DFT results

[r2SCAN+rVV10 shifted to the HSE06 gap] CsYGeCl6 (space group P312): onset of direct absorption at 1 per μm = 5.02 eV, computed onset above band gap = 0.02 eV, onset of direct absorption at 10 per μm = 5.05 eV, direct absorption at 589 nm = 0.00 per μm, efficiency of an ideal solar cell 0.5 μm thick by direct absorption = 0.0 %
[DFT (r2SCAN)] monoclinic Hf2Se3 (space group C2/c, no. 15): volume = 22 Å³ per atom
[DFT (r2SCAN)] YNi5Ge3 (space group Pnma): field gradient Vzz (Y) = 2.33 ×10²¹ V/m², field gradient's asymmetry (Y) = 0.47
[DFT (r2SCAN)] Ba2Ga3Al4Si (space group P-4m2): formation energy = -0.4 eV per atom
[DFT (r2SCAN)] tetragonal V5Mo3 (space group P4/mmm, no. 123): bulk modulus = 222 GPa
[r2SCAN shifted to the HSE06 gap with spin–orbit coupling] rhombohedral CsAtCl2 (space group R-3m, no. 166): refractive index at long wavelengths = 1.91, electronic permittivity = 3.64, refractive index at 589 nm = 1.98, birefringence at long wavelengths = 0.481, birefringence at 589 nm = 0.564, Abbe number = 16
[hybrid DFT (HSE06)] monoclinic MnAl2I4Br4 (space group C2/m, no. 12): computed band gap = 3.9 eV
[DFT (r2SCAN)] cubic Hf6Pd7Al16 (space group Fm-3m, no. 225), neutral Hf vacancy defect, under hafnium-rich conditions: unrelaxed formation energy = 3.57 eV, change of net moment = 0.0 μB
[DFT (r2SCAN)] LaPdCuSb2 (space group P4/nmm): formation energy = -0.8 eV per atom
[DFT (PBEsol)] tetragonal Au6TaNbS8 (space group P-4m2, no. 115) (remark: doubtful): mean electronic relative permittivity = 7.634, long-wavelength refractive index (mean over directions) = 2.763
[DFT (r2SCAN)] monoclinic SrMg9Cu3 (space group C2/m, no. 12): states at the Fermi level = 0.45 per eV per atom
[hybrid DFT (HSE06)] orthorhombic Cd2ZnO3 (space group Imm2, no. 44): computed least direct gap = 1.26 eV, computed band gap with spin-orbit coupling = 1.25 eV, computed least direct gap with spin-orbit coupling = 1.25 eV
[DFT (r2SCAN)] orthorhombic Sr3AlAs3 (space group Cmce, no. 64): volume = 29 Å³ per atom [measured: volume 28.48 Å³/atom (200 K, diffraction)]
[r2SCAN+rVV10] monoclinic Cs3RbAu2P2 (space group Pm, no. 6): shear modulus = 8.2 GPa, Young's modulus = 21.8 GPa, Poisson ratio = 0.34, density = 5.92 g/cm³, hydrostatic bulk modulus = 21.6 GPa, universal anisotropy index = 2.7
[r2SCAN+rVV10] Au4Bi2S (space group P21/m): formation energy = 0.0 eV per atom
[DFT (PBEsol)] rhombohedral PbZn3Se2Te2 (space group R3m, no. 160): volume = 28 Å³ per atom
[DFT (r2SCAN)] cubic TiIrPtZn (space group F-43m, no. 216): states at the Fermi level per eV per atom of its element (Ti 3d) = 0.92, states at the Fermi level per eV per atom of its element (Ir 5d) = 0.83, states at the Fermi level per eV per atom of its element (Pt 5d) = 0.73, states at the Fermi level per eV per atom of its element (Zn 3d) = 0.009
[DFT (r2SCAN)] perovskite lanthanum lutetium oxide(100) slab, outermost layer 2 O, subsurface LaO, from the bulk band edges: surface electron affinity = 0.9 eV
[DFT (r2SCAN)] orthorhombic SrMgSn2 (space group Pnma, no. 62): permittivity at 633 nm (ε1) = 11, permittivity at 633 nm (ε2) = 20
[HISS] MnRh2Al3 (space group P4/mmm): net magnetic moment = 0.5 μB per atom
[DFT (r2SCAN)] rhombohedral B5Bi2As2Sb (space group R3m, no. 160): hole mass (harmonic mean over directions) = 0.172 m_e
[G0W0 from HSE06] orthorhombic Sm3GaO6 (space group Cmc21, no. 36) (remark: 4f levels left out): least direct gap by G0W0 from HSE06 = 6.43 eV, excess of the least direct gap over the band gap by G0W0 from HSE06 = 0.18 eV
[DFT (r2SCAN)] orthorhombic Ba2CuGe3 (space group Fmmm, no. 69): absorption of a small sphere in water (400 to 700 nm) = 13 μm²/μm³, absorption of a small sphere in water (700 to 1350 nm) = 5.2 μm²/μm³
[DFT (r2SCAN)] YPd3Zn2 (space group P6/mmm): resistivity times mean free path along worst axis = 20.4 ×10⁻¹⁶ Ω m²
[DFT (r2SCAN)] monoclinic Ba3Sr2Au4 (space group C2/m, no. 12): mean Bader charge (Ba) = 1.22 e, mean Bader charge (Sr) = 1.12 e, mean Bader charge (Au) = -1.48 e
[DFT (r2SCAN)] rhombohedral Pd4InAl3 (space group R-3m, no. 166): volume = 15 Å³ per atom
[DFT (r2SCAN)] tetragonal Ac3O4I (space group P4/mmm, no. 123), evaluated at temperature T = 600 K: frequency below which heat is carried in 100 nm grains (50%) = 69 cm-1, frequency below which heat is carried in 100 nm grains (90%) = 335 cm-1
[DFT (r2SCAN)] monoclinic La2Fe3Sn5 (space group C2/m, no. 12): formation energy = -0.3 eV per atom
[r2SCAN with HSE06 band edges] monoclinic MgZn2Se3 (space group Cc, no. 9), interstitial Se (remark: further charges may be stable): emission width at 300 K (electron capture at charge +1) = 0.30 eV
[DFT (r2SCAN)] orthorhombic SrZnGaAl2 (space group Imm2, no. 44): mean Bader basin volume (Sr) = 19.1 Å³, mean Bader basin volume (Zn) = 20.8 Å³, mean Bader basin volume (Ga) = 28.3 Å³, mean Bader basin volume (Al) = 18.1 Å³
[r2SCAN+U shifted to the HSE06 gap] BaVWO6 (space group C2): onset of direct absorption at 1 per μm = 2.94 eV, computed onset above band gap = 0.08 eV, onset of direct absorption at 10 per μm = 3.01 eV, direct absorption at 589 nm = 0.00 per μm, efficiency of an ideal solar cell 0.5 μm thick by direct absorption = 4.1 %
[DFT (r2SCAN)] orthorhombic copper(II) tantalate: elastic constant (C44) = 58.8 GPa, elastic constant (C55) = 67.8 GPa, elastic constant (C66) = 84.6 GPa